Calculated properties

According to r2SCAN, hexagonal GaZnYb in #194 has an average volume per atom of 19.9 A^3/atom. According to PBE, sphalerite-type CdTe (-1.5% axial strain in the [001] direction) has an average volume per atom of 36.2 A^3/atom. In experiments on unstrained CdTe (F-43m), the volume is 34.01 Å³/atom (diffraction). At the r2SCAN level, orthorhombic CrCsSbO6 in #51 shows an average volume per atom of 18.2 A^3/atom. At the r2SCAN level, orthorhombic ordered Na0.5Li0.5Hg in #63 shows an average volume per atom of 21.9 A^3/atom. At the r2SCAN+U level, triclinic Mn4Li5O10 in #1 shows an average volume per atom of 8.8 A^3/atom. At the r2SCAN level, hexagonal ZnTh2Si3 in #187 shows an average volume per atom of 20.8 A^3/atom. At the r2SCAN+D4 level, orthorhombic PBrCl2 in #62 shows an average volume per atom of 29.7 A^3/atom. At the PBE level, marcasite-type FeP2 in #58 shows an average volume per atom of 12.7 A^3/atom. At the r2SCAN level, rhombohedral Ru2TaTi in #166 shows an average volume per atom of 15.1 A^3/atom. According to PET-OMAD-S (machine-learned potential), cubic SnMg2 (at 1.5 gigapascals) has an average volume per atom of 24.7 A^3/atom. As measured, SnMg2 (Fm-3m) at ambient pressure has a volume of 25.73 Å³/atom (diffraction). At the r2SCAN level, Cs4Cu2PdS6 in P-1 shows an average volume per atom of 29.5 A^3/atom. At the r2SCAN+rVV10 level, NaAgSe in Pnma shows an average volume per atom of 20.9 A^3/atom.